[hybrid DFT (HSE06)] Li2MgGeTe4 (#82): theoretical VBM–CBM gap = 1.9 eV
[r2SCAN+rVV10] Cs2GeH4 (#11): average volume per atom = 28 Å³ per atom
[r2SCAN+rVV10] SrHfTe3 (#12), temperature: 300 K: κ_L = 1.7 W/m·K, lattice thermal conductivity without isotope scattering = 1.7 W/m·K, κ_ph with boundary scattering for 100 nm grains = 1.2 W/m·K, phonon thermal diffusivity = 1.5 mm²/s, heat capacity at constant volume (C_v) = 1.11 MJ/(m³ K), heat-capacity-weighted mean anharmonic linewidth relative to frequency (%) = 2.3
[r2SCAN+SOC] Bi4MgO8 (P-1) (remark: The undoped crystal's own electrons and holes change the coefficient by 10 μV/K or more up to 10¹⁹ per cm³ at 900 K, and the second set's often at heavier doping and lower temperature too. Those values hang on the gap, and on giving electrons and holes the same relaxation time. r2SCAN usually makes a gap too narrow. HSE06 gives these bands a gap of 1.68 eV): undoped Seebeck coefficient α at 600 K (scattering rate ∝ DOS) = -780 μV K⁻¹, undoped Seebeck coefficient α at 900 K (scattering rate ∝ DOS) = -542 μV K⁻¹
[r2SCAN+SOC] CoSBr (#59): spin-orbit-induced spin splitting in the valence band = 0.00 meV, spin-splitting parameter α of the valence band = 0.00 eV Å, CB spin splitting = 0.00 meV, spin-splitting strength α in the conduction band = 0.00 eV Å
[DFT (r2SCAN)] w-BN (#186), temperature: 600 K: median mean free path of heat-carrying phonons = 57 nm, median v_g (heat carriers) = 8.7 km s⁻¹, median phonon scattering time for heat-carrying modes = 6.0 ps
[DFT (r2SCAN)] MgAl2As2 (#166), (10-14)-oriented surface: γ_surf = 0.6 J/m²
[DFT (r2SCAN)] CaLa3Zn2 (#123): ε_2 at 0.5 eV excluding the intraband (Drude) term = 62, ε_2 at 0.75 eV excluding the intraband (Drude) term = 53, ε_2 at 1 eV excluding the intraband (Drude) term = 47, ε_2 at 1.25 eV excluding the intraband (Drude) term = 35, ε_2 at 1.5 eV excluding the intraband (Drude) term = 32, ε_2 at 2 eV excluding the intraband (Drude) term = 16
[DFT (PBEsol)] ZnS (#156), (11-20)-plane biaxial strain: +2%, cell clamped out of plane: lowest zone-centre optic mode frequency (negative when imaginary) = 27.47 cm^-1, average ε_∞ = 6.112, long-wavelength index of refraction (isotropic average) = 2.472 [experiment: unstrained ZnS (phase not stated): refractive index = 2.3 (visible spectrum); unstrained ZnS (zincblende, F-43m): electronic permittivity = 5.14]
[DFT (r2SCAN)] Al8BC5 (#166): real relative permittivity (n² − k²) at 633 nm = 4.2, imaginary part of the dielectric function at 633 nm = 0.85
[hybrid DFT (HSE06)] Fe3VS4 (#9): HSE06 mean altermagnetic band splitting = 0.046 eV
[DFT (r2SCAN)] ZnBeSe2 (Cm): powder SHG coefficient = 8.86 pm/V, maximum SHG coefficient d for parallel pump and harmonic polarizations = 13.5 pm/V, Miller δ = 0.071 pm/V
[PET-MAD-S 1.6+D3(BJ) (machine-learned potential)] FrMgI3 (#194): modulus of rigidity (Hill average) = 6.98 GPa, aggregate Young's modulus Y (VRH) = 17.97 GPa, elastic tensor component C11 = 27.70 GPa, elastic tensor component C12 = 8.84 GPa, elastic tensor component C13 = 4.47 GPa, elastic tensor component C33 = 35.69 GPa
[DFT (r2SCAN)] Hf3Fe8Al (R3m): Hf 5d partial density of states at the Fermi level per eV per Hf atom = 0.32, Fe 3d partial density of states at the Fermi level per eV per Fe atom = 0.33, Al 3p partial density of states at the Fermi level per eV per Al atom = 0.27
[r2SCAN+rVV10] film of tetragonal Mo2B (001) on perovskite YScO3 (100): shortest nearest-neighbor distance across the interface = 2.16 Å, interface dipole Δ = 2.49 eV
[DFT (r2SCAN)] RbNa(BH4)2 (#156): average volume per atom = 12 Å³ per atom
[DFT (r2SCAN)] TiGe (#198): lowest zone-centre optic mode frequency (negative when imaginary) = 53.84 cm^-1
[r2SCAN+rVV10] K3NpPu3Te8 (R-3m): theoretical VBM–CBM gap = 0.5 eV
[DFT (r2SCAN)] Cd2B2O5 (P-1): elastic stiffness constant C11 = 138 GPa, elastic stiffness constant C12 = 78.7 GPa, elastic stiffness constant C13 = 101 GPa, elastic stiffness constant C22 = 170 GPa, elastic stiffness constant C23 = 97.2 GPa, elastic stiffness constant C33 = 210 GPa
[hybrid DFT (HSE06)] Sc2N (#166), (11-20)-oriented surface, film 8.0 angstroms in thickness: vacuum work function = 3.2 eV
[vdW-DF3-opt2] TbMnO3 (#62) (remark: 4f moments left out): local spin moment on Mn = 2.99 μB [experiment: ordered moment = 3.9 μB (single crystal, for Mn, 15 K, neutron diffraction)]
[DFT (r2SCAN)] Sc4AsP2S (#10): plasma frequency ω_p = 3.99 eV, root mean square (RMS) electron velocity on the Fermi surface = 7.14 ×10⁵ m/s, ρλ = 22.2 ×10⁻¹⁶ Ω m², lowest plasma frequency ω_p = 3.93 eV, largest intraband plasma frequency = 4.03 eV, ρλ product along the best axis = 21.8 ×10⁻¹⁶ Ω m²
[DFT (r2SCAN)] Sr2Pd3ZnAl4 (#115): reflectance at 450 nm = 64 %, reflectance at 550 nm = 72 %, reflectance at 633 nm = 71 %, reflectance at 650 nm = 71 %
[r2SCAN+U] Y2MnCrO6 (P21/c): EFG tensor eigenvalue V_zz for Y = -7.71 ×10²¹ V/m², asymmetry parameter η of the Y EFG tensor = 0.21, EFG tensor eigenvalue V_zz for Mn = -5.24 ×10²¹ V/m², asymmetry parameter η of the Mn EFG tensor = 0.99, unsigned quadrupole coupling constant (QCC) of Mn = 41.8 MHz, maximum manganese nuclear quadrupole resonance (NQR) frequency = 11.1 MHz